| Crystal | Symmetry | System | Method | Remark | Result | measured |
|---|---|---|---|---|---|---|
| ferroelectric orthorhombic HfO2 | - | vacancy-strontium pair (VO–SrHf) | DFT (r2SCAN) | - | (−1/0) defect level above the top of the valence band 3.48 eV; (−2/−1) defect level above the top of the valence band 4.14 eV; (−4/−2) defect level above the top of the valence band 4.74 eV | - |
| AlCuNi2 | P4/mmm, No. 123 | - | DFT (r2SCAN) | - | K_0 189 GPa | - |
| olivine YbNaGeO4 | - | - | DFT (r2SCAN) | - | EFG tensor eigenvalue V_zz for Na 1.26 ×10²¹ V/m²; asymmetry parameter of the electric field gradient at Na 0.56; absolute value of eQV_zz/h at the sodium nucleus 3.18 MHz; highest Na NQR frequency 1.67 MHz; EFG tensor eigenvalue V_zz for Ge 5.80 ×10²¹ V/m²; asymmetry parameter of the electric field gradient at Ge 0.94 | - |
| In2TlRb3O6 | C2/m, No. 12 | at 300 K | DFT (r2SCAN) | - | κ_L 4.5 W m-1 K-1; k_L (no isotope scattering) 4.5 W m-1 K-1; κ_lat (grain size 100 nm) 3.3 W m-1 K-1; thermal diffusivity α (lattice only) 2.0 mm²/s; constant-volume heat capacity 2.28 MJ/(m³ K); heat-capacity-weighted relative anharmonic linewidth (% of phonon frequency) 2.8 | - |
| PuSrNa2F8 | I-4m2, No. 119 | - | DFT (r2SCAN) | - | valence band effective density of states N_v at 300 K 1.9e+21 per cm³; energy offset ΔE to the next same-spin valence band 0.17 eV; energy spacing ΔE between the α- and β-spin valence-band tops 1.78 eV | - |
| In3ZnSc4 | P4/mmm, No. 123 | - | DFT (r2SCAN) | - | unscreened Drude plasma frequency ħω_p 3.14 eV; minimum unscreened plasma energy over polarizations 1.66 eV; lowest plasmon energy 12.97 eV; plasmonic figure of merit −ε′/ε″ at 633 nm 0.01; solar absorptance α_s (opaque) 45 %; visible transmittance T_vis at a film thickness of 10 nm 25 % | - |
| AlNi2Mg | P4/mmm, No. 123 | - | DFT (LDA) | - | formation energy from the elements -0.40 eV per atom | - |
| CuAl2-type Ta2Ni | I4/mcm | at 300 K | DFT (r2SCAN) | - | phonon frequency below which 50% of the heat is carried 74 cm-1; phonon frequency below which 90% of the heat is carried 198 cm-1 | - |
| Cd3CuBr8 | C2/m, No. 12 | - | r2SCAN+rVV10 | - | vertical distance between the top and bottom atoms of a layer 3.27 angstrom; bulk layer spacing d 6.23 angstrom; distance of closest approach between atoms of different layers 3.78 angstrom | - |
| TaVW4Mo2 | P-4m2 | - | hybrid DFT (HSE06) | doubtful: it includes the strain energy of another functional's geometry | formation energy from the elements -0.10 eV per atom | - |
| brownmillerite-type In2Sr2O5 | - | - | GW (G₀W₀@r2SCAN) | - | computed band-gap energy 2.84 eV | - |
| HgSe | Pnma, No. 62 | sheet, 1 layer | rVV10 | - | cleavage energy 0.49 J/m² | - |
| TiHf6N7 | R-3, No. 148 | - | DFT-PBEsol | doubtful | DOS near E_F (about ±0.4 eV) 0.342 states/eV per atom | - |
| MgLaCu2 | P63/mmc | - | SevenNet-0 (machine-learned potential) | doubtful: it relaxed to a cell whose proportions differ from the given one's by over 8% | volume per atom 20.7 A^3/atom | - |
| PdMg3 | Pmmn, No. 59 | - | DFT (r2SCAN) | - | ratio of absorption cross-section to particle volume for a small sphere suspended in water at wavelengths of 400 to 700 nm 21 μm²/μm³; ratio of absorption cross-section to particle volume for a small sphere suspended in water at wavelengths of 700 to 1350 nm 3.2 μm²/μm³ | - |
| HfCu2NaCl8 | P-1, No. 2 | - | r2SCAN+U+rVV10 | - | volume per atom 23.7 A^3/atom | - |
| Ir8Ni3 | C2/m, No. 12 | - | DFT (r2SCAN) | - | total magnetic moment per atom 0.26 Bohr magnetons per atom | - |
| 2H-CuYO2 | - | copper on the yttrium site (CuY) | r2SCAN with HSE06 band edges | further charges may be stable | zero-phonon energy for hole capture at a centre of charge -2 2.06 eV | - |
| RbVF4·2H2O | C2/c, No. 15 | - | r2SCAN+U | - | root-mean-square displacement of rubidium atoms along a at 298 K 0.181 angstrom; RMS atomic displacement (Rb, b axis, 298 K) 0.143 angstrom; √⟨u_c²⟩ of Rb at 298 K 0.210 angstrom; root-mean-square displacement of vanadium atoms along a at 298 K 0.106 angstrom; RMS atomic displacement (V, b axis, 298 K) 0.127 angstrom; √⟨u_c²⟩ of V at 298 K 0.119 angstrom | - |
| Ag2SiSe3 | Cmc21 | P on Se's site | the study of a defect (r2SCAN+rVV10, along one configuration coordinate) | - | defect emission linewidth (FWHM) at T = 300 K 0.18 eV | - |
| Sn4BiAc3O14 | R-3m, No. 166 | - | hybrid DFT (HSE06) | - | computed minimum vertical gap between the valence and conduction bands 4.35 eV; computed E_gap with SO coupling 4.05 eV; computed lowest direct bandgap including spin-orbit interaction 4.31 eV | - |
| InAg2BaGe | Imm2, No. 44 | - | DFT (r2SCAN) | - | absolute value of eQV_zz/h at the indium nucleus 114 MHz; highest In NQR frequency 18.8 MHz; EFG tensor eigenvalue V_zz for Ge 3.96 ×10²¹ V/m²; asymmetry parameter of the electric field gradient at Ge 0.38; absolute value of eQV_zz/h at the germanium nucleus 18.8 MHz; highest Ge NQR frequency 3.09 MHz | - |
| ordered YTe0.5Se0.5 | P4mm, No. 99 | - | DFT (LDA) | - | volume per atom 25.1 A^3/atom | - |
| PtTe2 | P-3m1, No. 164 | double counting: fixed, bands: pbesol, kelvin: 600 | PBEsol+DMFT at 600 K with a fixed double counting | - | magnetic-ion character at the poorer band edge in DMFT, set to 0 if gapless or if a wide band determines the gap 0.00 % | - |
| InLiKF5 | C2/c, No. 15 | - | DFT (r2SCAN) | - | EFG tensor eigenvalue V_zz for K 3.15 ×10²¹ V/m²; asymmetry parameter of the electric field gradient at K 0.15; absolute value of eQV_zz/h at the potassium nucleus 4.60 MHz; highest K NQR frequency 2.31 MHz; EFG tensor eigenvalue V_zz for Li 0.033 ×10²¹ V/m²; asymmetry parameter of the electric field gradient at Li 0.34 | - |
| WTi4 | I4/m, No. 87 | - | DFT-PBEsol | - | volume per atom 16.3 A^3/atom | - |
| AgP15 | P-1, No. 2 | - | r2SCAN+rVV10 | - | average QTAIM atomic volume of Ag 22.0 Å³; average QTAIM atomic volume of P 20.2 Å³ | - |
| amorphous germanium-arsenic-tellurium (15 at.% Ge, 16 at.% As and 69 at.% Te) | - | - | r2SCAN+rVV10 | a learned potential made the glass | mean Born charge of As 1.09 e; mean Born charge of Ge 2.08 e; mean Born charge of Te -0.69 e | - |
| ordered Mg0.5Cd0.5PtO3 | R3, No. 146 | - | DFT-PBEsol | - | formation energy from the elements -1.07 eV per atom | - |
| β-HgS | F-43m | - | HSE06+D3 | - | computed band-gap energy 0.43 eV | HgS (F-43m): optical gap = 0.54 eV (film, absorption edge from transmission and reflection) |
| In3Fe2Y12 | I4/mmm, No. 139 | - | DFT (r2SCAN) | - | Y 4d contribution to N(E_F) in states per eV per Y atom 0.52; Fe 3d contribution to N(E_F) in states per eV per Fe atom 0.28; In 5s contribution to N(E_F) in states per eV per In atom 0.009; In 5p contribution to N(E_F) in states per eV per In atom 0.15 | - |
| Ga3Sc10Te3 | P-62m, No. 189 | - | DFT (r2SCAN) | - | Sc 3d contribution to N(E_F) in states per eV per Sc atom 0.80; Ga 4s contribution to N(E_F) in states per eV per Ga atom 0.004; Ga 4p contribution to N(E_F) in states per eV per Ga atom 0.11; Te 5s contribution to N(E_F) in states per eV per Te atom 0.005; Te 5p contribution to N(E_F) in states per eV per Te atom 0.036 | - |